Computed values

Task: estimate the DFT (r2SCAN) result for paralstonite barium calcium carbonate.
Answer: u_rms,∥c(Ba, 298 K) 0.095 Å, Ba RMS displacement ⊥ c at 298 K 0.087 Å, u_rms,∥c(Ca, 298 K) 0.099 Å, Ca RMS displacement ⊥ c at 298 K 0.088 Å, u_rms,∥c(C, 298 K) 0.090 Å and C RMS displacement ⊥ c at 298 K 0.090 Å

Task: estimate the r2SCAN+U result for CsMgTiF6 [Imma].
Answer: energy above the hull (EAH) 0.0 meV atom⁻¹ and D_calc 3.74 g cm⁻³

When Li2CuW2O8 (P-1) is measured, the Curie-Weiss temperature is -12 K (roughly, from the susceptibility above 80 K, on a polycrystal).
Task: estimate the r2SCAN+U result for Li₂CuW₂O₈ [P1̄].
Answer: asymptotic Curie temperature -6.0 K

Q: What does DFT (r2SCAN) give for Ba₂Pt [Fm3̄m]?
A: The volume per atom is 37 Å³/atom.